* Ca₃MnN₃ (calcium manganese nitride) in P6₃/m, #176: r2SCAN+U (remark: without LO-TO splitting) maximum zone-center phonon frequency (no LO-TO splitting) 716 1/cm
* WMoPd4 in P4/mmm: PBEsol (remark: without LO-TO splitting) maximum zone-center phonon frequency (no LO-TO splitting) 240 1/cm
* thortveitite-type In₂Si₂O₇, +2% [001] uniaxial strain, lateral dimensions fixed: SOGGA (remark: without LO-TO splitting) maximum zone-center phonon frequency (no LO-TO splitting) 1112 1/cm [expt.: unstrained In2Si2O7 (C2/m): highest zone-centre phonon 1175 cm⁻¹ (infrared spectroscopy)]
* Sr₂PbO₄ (strontium lead oxide) in Pbam, #55: r2SCAN (remark: without LO-TO splitting) maximum zone-center phonon frequency (no LO-TO splitting) 533 1/cm
* RuSi (ruthenium silicide) in Pnma, #62, at the lattice parameters of PtSi: PBEsol (remark: without LO-TO splitting) maximum zone-center phonon frequency (no LO-TO splitting) 334 1/cm
* LuZrSbO₆ in P312, #149: r2SCAN (remark: without LO-TO splitting) maximum zone-center phonon frequency (no LO-TO splitting) 673 1/cm
* Ag₂HgSiTe₄ in I4̄2m, #121: r2SCAN (remark: without LO-TO splitting) maximum zone-center phonon frequency (no LO-TO splitting) 343 1/cm
* MnFe2Si in Fm-3m: HSE06 (remark: doubtful; without LO-TO splitting) maximum zone-center phonon frequency (no LO-TO splitting) 519 1/cm
* intermetallic MnFe₂Ga in Fm3̄m, #225: PBEsol (remark: not the ground state; without LO-TO splitting) maximum zone-center phonon frequency (no LO-TO splitting) 288 1/cm
* SbO₂F in C2/c, #15: r2SCAN (remark: without LO-TO splitting) maximum zone-center phonon frequency (no LO-TO splitting) 860 1/cm
* L12 TiAl₃, -3% strain applied along the [110] axis: EAM (force field) (remark: without LO-TO splitting) maximum zone-center phonon frequency (no LO-TO splitting) 428 1/cm
* intermetallic SrCu in R3̄m, #166, -3% strain applied along the [0001] axis: r2SCAN (remark: without LO-TO splitting) maximum zone-center phonon frequency (no LO-TO splitting) 170 1/cm
* PtAu3 in Pm-3m, on the lattice of PtPd3: PET-MAD-S 1.6 (machine-learned potential) (remark: without LO-TO splitting) maximum zone-center phonon frequency (no LO-TO splitting) 209 1/cm
* InAlPBi in P-4m2: SG4 (remark: without LO-TO splitting) maximum zone-center phonon frequency (no LO-TO splitting) 350 1/cm
* CaScCu₂Ge₂ (calcium scandium copper germanide) in P3̄m1, #164: HSE06 (remark: without LO-TO splitting) maximum zone-center phonon frequency (no LO-TO splitting) 247 1/cm
* ordered InAl₀.₅Ga₀.₅S₃ in P1, #1: PET-MAD-S 1.6 (machine-learned potential) (remark: without LO-TO splitting) maximum zone-center phonon frequency (no LO-TO splitting) 489 1/cm
* intermetallic CdZrCu₄ in F4̄3m, #216: PET-OMat-S (machine-learned potential) (remark: without LO-TO splitting) maximum zone-center phonon frequency (no LO-TO splitting) 300 1/cm
* ZrTaNb2Ge2 in P4mm: PET-OMat-S (machine-learned potential) (remark: without LO-TO splitting) maximum zone-center phonon frequency (no LO-TO splitting) 298 1/cm
* LiIrS₂ (lithium iridium sulfide) in R3̄m, #166: MACE-MPA-0 (machine-learned potential) (remark: without LO-TO splitting) maximum zone-center phonon frequency (no LO-TO splitting) 337 1/cm
* PdF2 in P42/mnm, on the lattice of NiF2: PBEsol (remark: without LO-TO splitting) maximum zone-center phonon frequency (no LO-TO splitting) 668 1/cm
* AuGeSb in P3m1, #156: r2SCAN (remark: without LO-TO splitting) maximum zone-center phonon frequency (no LO-TO splitting) 130 1/cm
* SnPbGe₄S₂Te₄ in Cm, #8, biaxial ε∥ = +1.5%, (001) plane: PBEsol (remark: without LO-TO splitting) maximum zone-center phonon frequency (no LO-TO splitting) 205 1/cm
* V4Mo3 in R-3m: MACE-MPA-0 (machine-learned potential) (remark: without LO-TO splitting) maximum zone-center phonon frequency (no LO-TO splitting) 267 1/cm
* CuTe (copper telluride) in R3m, #160: r2SCAN (remark: without LO-TO splitting) maximum zone-center phonon frequency (no LO-TO splitting) 172 1/cm
* ordered GaP₀.₅As₀.₂₅Sb₀.₂₅ in P3m1, #156, -2% strain applied along the [11̄00] axis: PBEsol (remark: without LO-TO splitting) maximum zone-center phonon frequency (no LO-TO splitting) 362 1/cm
* Se₃S₂ in Cc, #9: r2SCAN+rVV10 (remark: without LO-TO splitting) maximum zone-center phonon frequency (no LO-TO splitting) 424 1/cm
* CaCuO₂ (calcium copper oxide) in P4/mmm, #123, +3% (100) biaxial strain, out-of-plane dimension fixed: SOGGA (remark: without LO-TO splitting) maximum zone-center phonon frequency (no LO-TO splitting) 597 1/cm [expt.: CaCuO2 (infinite-layer, P4/mmm): highest zone-centre phonon 573 cm⁻¹ (film, 300 K, infrared reflectivity)]
* wolframite-type MgMoO₄: HSE06 (remark: without LO-TO splitting) maximum zone-center phonon frequency (no LO-TO splitting) 933 1/cm
* Cd₂MgSeTe₂ in Imm2, #44: r2SCAN (remark: without LO-TO splitting) maximum zone-center phonon frequency (no LO-TO splitting) 265 1/cm
* intermetallic Au₃In₂Bi in Cmcm, #63: PBEsol (remark: without LO-TO splitting) maximum zone-center phonon frequency (no LO-TO splitting) 169 1/cm
* KCoO₂ (potassium cobalt oxide) in I4̄2d, #122: r2SCAN+U (remark: without LO-TO splitting) maximum zone-center phonon frequency (no LO-TO splitting) 714 1/cm
* CsCo2P2 in I4/mmm, +1.6% uniaxial strain along [001]: HSE06 (remark: without LO-TO splitting) maximum zone-center phonon frequency (no LO-TO splitting) 413 1/cm